DFT results

compound, space group, case, lab value, functional, remark, result
4H hexagonal Ag, -, dilute Cu impurity, -, r2SCAN, it replaces Ag, solution energy E_sol (elemental solute reference) 0.43 eV; solution energy at the solubility limit 0.43 eV; misfit volume ΔV -5.3 Å³ per solute atom
potassium hafnium hydride K₂HfH₆, P6̄2m, "missing hydrogen atom (VH), Wyckoff position 3g (0.69, 0, 0.5), in equilibrium with the host's decomposition products", -, r2SCAN with HSE06 band edges, -, defect formation energy E^f for a mid-gap Fermi level 0.35 eV
LaMgO₆SrTa (010), Pc, -, -, r2SCAN, -, surface formation energy 1.37 J/m^2
C₂H₈FN₄O₄P, Cc, "-2.4% strain along [001], no Poisson relaxation", -, HSE06+D3, -, mean NN distance 1.151 Å; shortest center-to-vertex distance in the P coordination polyhedron 1.481 Å; first-shell P bond distance (max.) 1.572 Å
Sr-Ca-Zn compound SrCaZn, Pnma, (201) face, -, r2SCAN, -, surface formation energy 0.50 J/m^2
K2Ag4S3, C2/m, -, -, r2SCAN, -, single-crystal elastic constant C11 50.6 GPa; single-crystal elastic constant C12 28.4 GPa; single-crystal elastic constant C13 26.6 GPa; single-crystal elastic constant C22 75.1 GPa; single-crystal elastic constant C23 24.2 GPa; single-crystal elastic constant C33 61.7 GPa
nickel gallium sulfide NiGa₂S₄, C2/m, -, -, BEEF-vdW, -, mean atomic volume 20.7 Å³/atom
GaAsAl4N2P4, Cm, on the lattice of InGaAl4N2P4, -, HSE06, -, mean NN distance 2.051 Å; mean distance d_avg of the 4 nearest atoms from the As site 2.404 Å
Th3Sb4, I-43d, holes, -, HSE06 + SOC, -, (PF/τ)_max (300 K) 13 ×10¹⁰ W/(m K² s); (PF/τ)_max (600 K) 32 ×10¹⁰ W/(m K² s); (PF/τ)_max (900 K) 43 ×10¹⁰ W/(m K² s)
Fe-Sn compound Fe₃Sn, Pm3̄m, -, -, r2SCAN, -, bulk modulus K 141 GPa
F₂N₂O₆Zr, P3̄m1, -, -, HSE06+D3, -, mean atomic volume 12.1 Å³/atom
Cu5Se3, P21, -, -, r2SCAN+rVV10, -, mean atomic volume 16.7 Å³/atom
ordered Ga₀.₈Al₀.₂P₀.₈Sb₀.₂, Imm2, -, -, HSE06, -, lowest zone-center optical phonon frequency (negative if imaginary) 69.74 cm-1
calcium yttrium boride CaYB₄, P6/mmm, -, -, PBEsol, -, "lowest zone-center optical phonon frequency (negative if imaginary) 182.2 cm-1; ρ_ab (phonon-limited, 300 K) 19.46 μΩ cm; e-ph resistivity at 300 K (I ∥ c) 96.35 μΩ cm; EPC constant λ 0.371; electron mean free path (EMFP) at 300 K 8.538 nm"
Y4SnTeSe2, P2/m, -, -, r2SCAN+rVV10, -, density of electronic states at ε_F 0.34 per eV per atom
C₁₄H₁₃CuN₃OS, P1̄, -, -, r2SCAN+rVV10, -, Bader volume averaged over N sites 14.0 Å3; Bader volume averaged over H sites 6.3 Å3; Bader volume averaged over Cu sites 10.8 Å3; Bader volume averaged over C sites 9.8 Å3; Bader volume averaged over O sites 14.8 Å3; Bader volume averaged over S sites 32.2 Å3
chromium tin oxide CrSnO₄, C2/m, at a temperature of 600 K, -, r2SCAN+U, -, lattice thermal conductivity 12 W m-1 K-1; lattice thermal conductivity without isotope scattering 13 W m-1 K-1; lattice thermal conductivity κ_L for 100 nm grains 9.1 W m-1 K-1; lattice thermal diffusivity α_L 3.5 mm²/s; volumetric specific heat at constant volume 3.50 MJ/(m³ K); heat-capacity-weighted anharmonic phonon linewidth as a percentage of frequency 2.8
Si31C33, P3m1, -, -, r2SCAN, -, shear modulus 205 GPa; elastic modulus 473 GPa
iron vanadium selenide Fe₂VSe₄, C2/m, -, -, r2SCAN, -, shear modulus 19.2 GPa; elastic modulus 47.8 GPa; ν 0.24; D_calc 5.53 g/cc; K 20.3 GPa; A^U 4.9
Dy₄S₁₂Si₃, P2₁/c, -, "volume = 22.53 Å³/atom (293 K, diffraction)", r2SCAN, -, mean atomic volume 22.9 Å³/atom
LiKSO4, I-4, -, "LiKSO4 (II, P63): size of the birefringence = 0.0006 (at 546.1 nm); LiKSO4 (hexagonal, P63): refractive index = 1.4723 (at 589 nm, in the basal plane)", r2SCAN, -, lowest zone-center optical phonon frequency (negative if imaginary) -28.31 cm-1; average high-frequency dielectric constant 2.038; long-wavelength index of refraction (isotropic average) 1.428; birefringence (n_e − n_o) -0.005
Y-Au-Ga compound Y₃AuGa₃, C2/m, -, -, r2SCAN, -, spectral reflectance R(λ) at 450 nm 40 %; spectral reflectance R(λ) at 550 nm 47 %; spectral reflectance R(λ) at 633 nm 49 %; spectral reflectance R(λ) at 650 nm 49 %
copper palladium selenide CuPd₄Se₈, R3̄m, -, -, r2SCAN, -, first-neighbor distance r(Pd–Se) 2.50 Å; first-neighbor distance r(Cu–Se) 2.59 Å
La6MoO12, R-3, -, -, r2SCAN, -, Raman shift of the strongest line 722 cm-1; strongest Raman peak area as % of total spectral area 28; Raman scattering efficiency of the most intense mode 410 ×10⁻⁹ per cm per sr; total Raman scattering efficiency 1500 ×10⁻⁹ per cm per sr; average electronic permittivity ε_el 4.58
K-Mn-Ga compound KMnGa₃, Pm3̄m, -, -, r2SCAN, -, D_calc 4.76 g/cc; decomposition energy (negative if stable) 180 meV per atom; cohesive energy E_c 2.57 eV/atom; D(E_F) 0.19 per eV per atom
Sc-Cu-Zn compound Sc₆Cu₇Zn₁₆, Fm3̄m, -, -, r2SCAN, -, "Re ε_r at 633 nm wavelength -6.5; optical dielectric constant (imaginary part, 633 nm) 15"
Cr₂GeS₆Sc, R3, -, -, r2SCAN + SOC, -, spin magnetization μ₀M 0.33 T
yttrium iron antimonide YFe₄Sb₂, P4₂/mnm, -, -, r2SCAN, -, plasma frequency ω_p 2.72 eV; RMS Fermi velocity 2.99 ×10⁵ m/s; resistivity–mean free path product (ρλ) 23.3 ×10⁻¹⁶ Ω m²; minimum plasma energy ħω_p 2.20 eV; largest principal plasma frequency 3.55 eV; figure of merit ρλ along the optimal transport axis 15.7 ×10⁻¹⁶ Ω m²
titanium niobium antimonide TiNbSb, P4/nmm, -, -, r2SCAN, -, ΔE_f -0.36 eV/atom
CsK₂O₆Rb₂Re, C2/m, -, -, r2SCAN + SOC, -, r2SCAN band gap with spin-orbit coupling 2.64 eV
Ni-Pd-In compound NiPdIn₂, Fm3̄m, -, -, r2SCAN, -, partial DOS of Ni 3d states at E_F per eV and Ni atom 0.53; partial DOS of Pd 4d states at E_F per eV and Pd atom 0.19; partial DOS of In 5s states at E_F per eV and In atom 0.057; partial DOS of In 5p states at E_F per eV and In atom 0.26
potassium sodium iridium bromide K₂NaIrBr₆, R3̄, -, -, r2SCAN+rVV10 shifted to the HSE06 gap, -, energy at which direct absorption first reaches 1 per micrometre 3.08 eV; calculated absorption onset energy minus bandgap 0.20 eV; energy at which direct absorption first reaches 10 per micrometre 4.36 eV; optical absorption coefficient for vertical transitions at a wavelength of 589 nm 0.00 per μm; ideal solar cell efficiency for a 0.5 μm thick absorber with direct absorption only 3.8 %